Computed values

Task: estimate the r2SCAN result for HfSnO4 (Pnc2, No. 30).
Answer: total magnetic moment per atom 0.0 Bohr magnetons per atom

Q: What does r2SCAN+rVV10 give for Na2SBr6 (R-3, No. 148)?
A: The formation energy from the elements is -0.8 eV/atom.

Q: What does PBEsol give for ordered Sn0.2Ge0.2Si0.6 (Cm, No. 8)?
A: The calculated VBM–CBM gap is 0.3 eV.

Q: What does r2SCAN+U+rVV10 give for MnSe2O5 (C2/c, No. 15)?
A: The total magnetic moment per atom is 0.0 Bohr magnetons per atom.

Q: What does r2SCAN+U give for cobalt hexafluorozirconate (Pmmm, No. 47)?
A: The total magnetic moment per atom is 0.0 Bohr magnetons per atom.

Task: estimate the r2SCAN result for LiInS2 (Pm) (remark: the crystal is unstable).
Answer: −ΔE_rxn for O2 uptake 4.70 eV per molecule

Q: What does PBEsol with the coupling to phonons give for TcIrB4 (Pmm2)?
A: The Sommerfeld coefficient is 7.42 mJ/(mol K²).

Q: What does r2SCAN give for MnCu2P2 (P-3m1, No. 164)?
A: The total magnetic moment per atom is 0.7 Bohr magnetons per atom.

Task: estimate the GLLB-SC result for InGaO3 (R3c).
Answer: calculated VBM–CBM gap 3.7 eV
When InGaO3 (β-Ga2O3 type, C2/m) is measured, the band gap is 3.3 eV (approximate).

Q: What does PBEsol give for the neutral Cd vacancy (site 2 of 4) in Cd3HgZnSe5 (Cm, No. 8) (40-atom cell, μi = μi(pure element)) (remark: doubtful: it relaxed to a cell whose proportions differ from the given one's by over 8%)?
A: The energy of formation is 2.9 eV.

Task: estimate the r2SCAN result for BaRhSn (P63/mmc, No. 194).
Answer: volume per atom 30 Å³/atom

Task: estimate the PBEsol result for TiSiC2 (R3m).
Answer: formation energy from the elements -0.1 eV/atom

Task: estimate the r2SCAN result for bcc molybdenum (+0.75% [110]/[001] shear strain).
Answer: electron-phonon coupling strength λ 0.421 and conduction-electron mean free path at 300 K 13.24 nm
Measurements on unstrained Mo (bcc, Im-3m) find an electron–phonon coupling constant of 0.41.

Q: What does r2SCAN give for BaCe2ZnS5 (I4/mcm, No. 140)?
A: The formation energy from the elements is -2.1 eV/atom.

Task: estimate the r2SCAN result for Li4Y3Ni4Sb4 (P-43m).
Answer: total magnetic moment per atom 0.0 Bohr magnetons per atom

Q: What does r2SCAN+rVV10 give for AlGeTe (R-3m)?
A: The conduction-band effective mass is 0.11 m_e.

Task: estimate the HSE06@PBE result for the (110) surface of Sn2S3Se (Imm2) (10.5 Å film).
Answer: surface ionization energy 6.4 eV

Task: estimate the VASP (PBEsol with hybrid band edges) result for SnSe, doped with 10^18.8 cm⁻³ Na, grown at 300 °C with anion share 0.7.
Answer: log10 of the hole concentration in cm⁻³ 18.80, log₁₀(compensating charge density/cm⁻³) 13.74, log₁₀ of the solubility C_sol in cm⁻³ 19.20 and supersaturation Δμ -0.0949 eV

Q: What does PBE give for LiCr2F6 (R3, No. 146)?
A: The maximum on-site magnetic moment is 2.86 Bohr magnetons, the magnetic polarization J is 0.75 T, the absolute value of the spin polarization at EF is 100 % and the energy of the lowest non-ferromagnetic order relative to the ferromagnetic state is 24 meV per magnetic atom.

Q: What does r2SCAN+rVV10 give for an ultrathin sheet of ordered W0.5Mo0.5O3 (Pmn21, No. 31) (1L)?
A: The cleavage energy is 0.4 J m⁻².

Q: What does r2SCAN+rVV10 give for AuHg3As2Cl (R-3m)?
A: The volume per atom is 26 Å³/atom.

Task: estimate the PBEsol result for CaNi2P2 (I4/mmm, No. 139).
Answer: lattice parameter a 3.862 Å, unit-cell parameter c 9.259 Å, calculated density 5.277 g/cc and mean NN distance 2.397 Å
Experiment gives CaNi2P2 (I4/mmm) a = 3.916, c = 9.363 Å.

Q: What does r2SCAN+rVV10 give for ScTaS4 (P2, No. 3) (remark: without LO-TO splitting)?
A: The highest optical phonon frequency at Γ is 378 cm^-1.

Task: estimate the r2SCAN result for Hf2TiC3 (P-3m1, No. 164).
Answer: calculated VBM–CBM gap 0.0 eV

Q: What does r2SCAN+rVV10 give for ZnIn2SnSb4 (I-42m, No. 121)?
A: The K0 is 48 GPa.

Task: estimate the PBEsol result for cuprite (cuprous oxide) (remark: without LO-TO splitting).
Answer: highest optical phonon frequency at Γ 654 cm^-1
In the lab, it shows a highest zone-centre phonon of 79 meV (Γ4- (Γ15-) mode).

Q: What does r2SCAN+rVV10 give for TlCoMn3O8 (Cm, No. 8)?
A: The volume per atom is 10 Å³/atom.

Task: estimate the PBEsol result for wurtzite zinc sulfide (+1.6% (0001) biaxial strain).
Answer: minimum optical phonon frequency ω_min at the Γ point (imaginary modes negative) 69.44 cm^-1, average κL at 300 K 36.36 W/m·K, κ_lat ⊥ c at 300 K 36.66 W/m·K, lattice thermal conductivity κL along c at 300 K 35.76 W/m·K and lattice thermal conductivity (κxx + κyy + κzz)/3 at 300 K with one isotope per element 40.39 W/m·K
In the lab, unstrained ZnS (sphalerite, F-43m) shows a thermal conductivity of 26.6 W/(m K). In the lab, unstrained ZnS (wurtzite, P63mc) shows a thermal conductivity of 27 W/(m K) (in the basal plane). In the lab, unstrained ZnS (zincblende, F-43m) shows a thermal conductivity of 26.4 W/(m K) (273 K, mineral).

Task: estimate the r2SCAN result for Ba3SnH2 (Cmcm, No. 63).
Answer: calculated Eg^dir 0.23 eV

Q: What does r2SCAN give for LiGdSn (P-62m, No. 189)?
A: The elastic shear modulus is 36 GPa and the Young's modulus (Y) is 89 GPa.

Task: estimate the PBEsol+DMFT at 600 K with J = 0.52 eV and a fixed double counting result for Nb2Mn3Si (P63/mmc, No. 194) (j: 0.52, double counting: fixed, kelvin: 600).
Answer: percentage of magnetic-ion-derived states at the poorer edge of the DMFT gap Eg, reported as 0 if Eg is zero or set by a wide band 0.0 %

Q: What does r2SCAN give for pyrochlore manganese pyroantimonate?
A: The total magnetic moment per atom is 0.0 Bohr magnetons per atom.